DFT (r2SCAN) run on NaAlSi2O6 jadeite (remark: without LO-TO splitting) finished: top zone-centre optical mode = 1085 cm-1
DFT (r2SCAN) run on YMn2Si2C (space group P4/mmm) finished: electric field gradient V_zz at Si = 1.29 ×10²¹ V/m², (V_xx − V_yy)/V_zz at the Si site = 0.21, electric field gradient V_zz at C = 1.64 ×10²¹ V/m², (V_xx − V_yy)/V_zz at the C site = 0.07
DFT (r2SCAN) run on Sc2GaSi (space group Amm2) finished: 3d orbital population per Sc atom (occupied states) = 1.8, centroid of the occupied Sc 3d PDOS (E_F = 0) = -1.59 eV, 4s orbital population per Ga atom (occupied states) = 1.2, centroid of the occupied Ga 4s PDOS (E_F = 0) = -6.66 eV, 4p orbital population per Ga atom (occupied states) = 2.6, centroid of the occupied Ga 4p PDOS (E_F = 0) = -2.62 eV
DFT (r2SCAN) run on SrBi2S4 (space group Cmcm) finished: photon energy at which the absorption coefficient reaches 10 μm⁻¹ = 2.247 eV, optical reflectance for 589 nm light = 37.27 %, n at 589 nm = 4.119, n at 193 nm = 1.324, imaginary refractive index (193 nm) = 1.467
r2SCAN+rVV10 run on Na4BaBi2 (space group R-3m) finished: m_e* (DOS) = 0.078 m0, effective DOS N_c (T = 300 K) = 5.5e+17 cm^-3, energy separation to the next conduction band = 1.48 eV, hole eff. mass = 0.64 m0, hole DOS mass m_dh = 2.0 m0, valence band effective density of states N_v at 300 K = 7.2e+19 cm^-3
DFT-PBEsol run on Zr3InN (space group Pm-3m) finished: magnetic moment = 0.00 μB per atom
PET-OMAD-S (machine-learned potential) run on Hf4MoPd3 (space group P4/mmm), (110) surface, 6.9 Å film finished: surface energy σ = 1.78 J m-2
r2SCAN+rVV10 run on hexagonal Zr5Si3(0001) grown on CrB-type nickel monoboride (111), lattice match 3 finished: work of interfacial separation = 3.53 J m-2, shortest interatomic distance across the interface = 2.07 angstrom, Φ(film) − Φ(substrate) = -1.32 eV
hybrid DFT (HSE06) run on 4H-SiC, scandium–boron defect pair (Sc_Si–B_C) (remark: B_C–Sc_Si can rearrange into a lower defect) finished: spin magnetic moment in the 0 charge state = 0 μ_B, spin magnetic moment in the -1 charge state = 1 μ_B, spin magnetic moment in the -2 charge state = 0 μ_B
DFT (r2SCAN) run on CaZr2F10 (space group C2/c) finished: elastic stiffness constant C11 = 88.2 GPa, elastic stiffness constant C12 = 25.9 GPa, elastic stiffness constant C13 = 55.1 GPa, elastic stiffness constant C22 = 61.4 GPa, elastic stiffness constant C23 = 36.2 GPa, elastic stiffness constant C33 = 84.5 GPa
r2SCAN+rVV10 run on BiSb3Te6 (space group R-3m) finished: ρ_calc = 6.66 g/cm³, energy above the convex hull of competing phases = 1 meV/atom, cohesive energy = 2.76 eV atom⁻¹
r2SCAN+rVV10 with HSE06 band edges run on 4H silicon carbide (11-20) deposited on monoclinic niobium pentoxide (100) finished: ΔE_v (film relative to the substrate) = 2.01 eV, ΔE_c (film relative to the substrate) = 1.05 eV
DD-RSH-CAM run on BaSiF6 (space group R-3m), substitutional chromium on the silicon site finished: (1+/2+) CTL above the VBM = 1.19 eV, (1+/2+) CTL below the CBM = 13.27 eV, (0/1+) CTL above the VBM = 2.00 eV, (0/1+) CTL below the CBM = 12.46 eV, (1-/0) CTL above the VBM = 5.29 eV, (1-/0) CTL below the CBM = 9.17 eV
DFT (r2SCAN) run on LaPtAlSi2 (space group I4mm) finished: Drude plasma energy ħΩ_p = 4.71 eV, rms electron group velocity at E_F = 6.77 ×10⁵ m/s, figure of merit ρ_0λ = 16.4 ×10⁻¹⁶ Ω m², ω_p,min = 3.71 eV, maximum Drude plasma frequency = 5.13 eV, product of resistivity and electron mean free path along the most favourable axis = 13.9 ×10⁻¹⁶ Ω m²
hybrid DFT (HSE06) run on BaTeO3 (space group Pnma) finished: theoretical minimum direct band gap = 4.78 eV, theoretical band gap including spin-orbit coupling = 4.72 eV, theoretical lowest direct energy gap with spin–orbit effects = 4.76 eV [experiment: BaTeO3 (P21/m): smallest direct gap 3.8 eV (powder, diffuse reflectance), band gap 3.7 eV (powder, diffuse reflectance)]
MGGAC run on CeTi2O6(11-20) (space group P-31m), 7.6 Å thick film finished: surface EA = 5.39 eV
r2SCAN+rVV10 run on K2MnP2S6 (space group P21/c) finished: elastic stiffness constant C44 = 9.6 GPa, elastic stiffness constant C55 = 11.7 GPa, elastic stiffness constant C66 = 10.7 GPa, elastic stiffness constant C15 = -8.0 GPa, elastic stiffness constant C25 = -3.2 GPa, elastic stiffness constant C35 = 1.6 GPa
DFT (r2SCAN) run on Nd2O2(O2) (space group C2/m), at 600 kelvin finished: intragrain lattice thermal conductivity along a for a grain size of 100 nm = 4.5 W/m-K, b-axis κ_ph within one 100 nm crystallite = 4.2 W/m-K, κ_L along c in a single 100 nm grain = 3.1 W/m-K
r2SCAN + SOC run on CuPt-ordered Ga0.5Al0.5As finished: electrical conductivity per relaxation time σ/τ of the undoped material at 900 K = 0.0022 ×10¹⁸ per Ω m s
hybrid DFT (HSE06) run on In2GeTe (space group I-42d) finished: volume = 32.8 Å3/atom
DFT (r2SCAN) run on FrAmF6 (space group R-3) finished: formation energy from the elements = -3.14 eV atom⁻¹
DFT-PBEsol run on Ag2Bi2SeSF4 (space group Amm2) finished: volume = 20.3 Å3/atom
PET-OMAD-S+D3(BJ) (machine-learned potential) run on SrBi2O4 (space group C2/m), (100) in-plane biaxial strain of +1.5% finished: wavenumber of the lowest-lying optical phonon at the Brillouin zone centre (negative if imaginary) = 44.03 cm-1
MACE-MPA-0+D3(BJ) (machine-learned potential) run on TiS5 (space group Cmcm), sheet, 3 layers finished: energy of cleavage = 0.37 J m-2
DFT (r2SCAN) run on LaAg3Al2 (space group Cmcm) finished: lightness (L*) = 78, CIE a* = 2, b* = 3, CIELAB chroma C* = 4
r2SCAN shifted to the HSE06 gap run on YAg3Se3 (space group P-31m) finished: refractive index n (λ → ∞) = 2.81, ε_inf = 7.89, n at 589 nm = 3.16, birefringence Δn at long wavelengths = 0.148, double refraction for 589 nm light = 0.325, lowest photon energy with direct absorption coefficient α_dir ≥ 1 μm⁻¹ = 1.63 eV
r2SCAN+DMFT at 600 K with a fixed double counting run on KNiCoSe2 (space group I-4m2), double counting: fixed, bands: r2scan, kelvin: 600 finished: share of the density of states projected onto magnetic ions at the poorer gap edge in dynamical mean-field theory (0 if there is no gap or a wide band sets it) = 0.00 %
hybrid DFT (HSE06) run on ordered CuIn0.5Ga0.5Se2(101) (space group I-4), outermost layer Se, subsurface Ga, from the bulk band edges finished: surface ionization potential = 5.69 eV
DFT (r2SCAN) run on Ta2O5 (space group Cm) finished: elastic stiffness constant C44 = 69.7 GPa, elastic stiffness constant C55 = 85.1 GPa, elastic stiffness constant C66 = 63.3 GPa, elastic stiffness constant C15 = -28.8 GPa, elastic stiffness constant C25 = 20.7 GPa, elastic stiffness constant C35 = -37.6 GPa
r2SCAN+rVV10 run on hafnium oxide (010) (Pbca) grown on monoclinic bismuth vanadate (010) finished: work of interfacial separation = 2.43 J m-2, shortest interatomic distance across the interface = 2.13 angstrom, interface dipole potential step ΔV = -0.26 eV
DFT (r2SCAN) run on H2CdF4 (space group C2/m), under 7.5 GPa pressure finished: electron effective mass = 0.49 m0
DFT (r2SCAN) run on C14 Laves phase DyMg2 (space group P63/mmc) finished: λ_ep = 0.44, percentage of the electron-phonon coupling constant λ from the three lowest branches = 22 %, critical temperature for superconductivity with the 4f electrons treated as nonmagnetic = 0.34 K, anisotropic superconducting T_c neglecting 4f magnetic moments = 0.36 K, T_c (McMillan, no 4f moments) = 0.41 K, superconducting T_c^AD with 4f magnetism ignored = 0.41 K